First-principles data

[HSE06@PBE] Ga2AlSb3 (I-4m2, #119): calculated minimum vertical band gap = 1.022 eV
[WC] Mg2SiO4 (magnesium orthosilicate) (Fd-3m, #227), uniaxial [001] strain of +1.6%: calculated minimum vertical band gap = 4.729 eV; vs expt.: unstrained Mg2SiO4 (forsterite, Pnma): band gap 8.4 eV (single crystal)
[B3LYP] BaSrZrTiO6 (F-43m, #216): calculated minimum vertical band gap = 4.229 eV
[PBE0] zincblende boron phosphide: calculated minimum vertical band gap = 5.105 eV; vs expt.: BP (F-43m): smallest direct gap 4.25 eV (film, photo- and electroreflectance)
[r2SCAN] AuLaO2 (P63/mmc, #194): calculated minimum vertical band gap = 2.895 eV
[PBE] ZrSiO4 (zirconium orthosilicate) (I-4m2, #119), (1 0 0) facet, film thickness 7.5 Å: calculated minimum vertical band gap = 3.417 eV
[PBE] TlCl (thallium(I) chloride) (Fm-3m, #225): calculated minimum vertical band gap = 2.438 eV; vs expt.: TlCl (CsCl structure, Pm-3m): smallest direct gap 3.41 eV (4.2 K, X6+ to X6-)
[LDA] rhombohedral BTO, uniaxial [0001] strain of -3%: calculated minimum vertical band gap = 2.017 eV; vs expt.: unstrained BaTiO3 (P4mm): smallest direct gap 3.05 eV (298 K, optical absorption)